Within PBEsol+DMFT, Ca2Fe2Ge2N (C2/m) is found to have a largest long-lived d-shell local moment in the paramagnetic state of 0.284 μ_B, a max. instantaneous d moment of 1.817 μ_B and a ratio of the quasiparticle effective mass to the band mass of 1.352. Sn4SiCGe4 (P1) (biaxially strained by -0.5% in the (001) plane) was studied in GFN1-xTB (tight binding), where its volume per atom equals 23.0 Å³/atom. Within DFT-PBEsol, HfAuCu4 (F-43m) (biaxially strained by -1% in the (001) plane) (remark: without LO-TO splitting) is found to have a top zone-centre optical mode of 354 cm^-1. ordered W0.5Mo0.5Te0.5Se1.5 (P-6m2) was studied in r2SCAN+rVV10 and r2SCAN, where its peak electromechanical coupling k² of the shear thickness mode equals 0.2 %, its max. e31,f (clamped film) equals 0.16 C/m2 and its maximum thin-film energy harvesting figure of merit equals 0.17 GPa. Within DFT-r2SCAN, SrWON2 (Pca2_1) is found to have a ΔHf of -1.60 eV atom⁻¹. Ni4Si (I4/m) was studied in DFT-r2SCAN, where its modulus of elasticity in shear equals 70 GPa and its tensile modulus equals 191 GPa. Within DFT-HSE06, substitutional Fe on the Si site (Fe_{Si}) in melt-quenched amorphous Si42.86N57.14 (at.%) (mean value for the sites sampled) (remark: this method missed its lab check in oxides; a learned potential made the glass; only 3 of 6 sites gave a value) is found to have a 0 → -1 charge transition level above the valence band top, atoms fixed in the relaxed structure of charge state 0 of 1.47 eV and an E_CBM − ε_vert(0→-1) of 2.60 eV. CaAg2 (Imma) (+2% biaxial strain in the (001) plane, other dimensions held) was studied in mBEEF, where its near-Fermi-level density of states (DOS, window half-width ≈ 0.2 eV) equals 0.377 states/eV per atom. Within r2SCAN+rVV10 with HSE06 band edges, substitutional W on the Mo site (W_{Mo}) in MoS2 (molybdenum disulfide) (P6_3/mmc) (at the chemical potential limit most favorable to the defect) (remark: further charges may be stable; The perfect crystal gains by a distortion that a defect or a carrier set off in another calculation, so it is probably unstable at 0 K, and these numbers are for the undistorted form) is found to have an E_form at the VBM (q = 0) of 0.16 eV. Within r2SCAN+U+rVV10, KMnRhCl6 (P312) is found to have a mean Bader charge on potassium atoms of 0.88 e, a mean Bader charge on manganese atoms of 1.45 e, a mean Bader charge on rhodium atoms of 1.04 e and a mean Bader charge on chlorine atoms of -0.56 e. V3B7 (P6/m) (spin-orbit: if heavy) was studied in r2SCAN with the coupling to phonons, where its Sommerfeld coefficient γ (r2SCAN, SOC-corrected where applicable) equals 6.79 mJ/(mol K²). iridarsenite (iridium diarsenide) was studied in DFT-r2SCAN, where its volume per atom equals 17.6 Å³/atom. Experimentally, it has a volume of 17.34 Å³/atom (diffraction).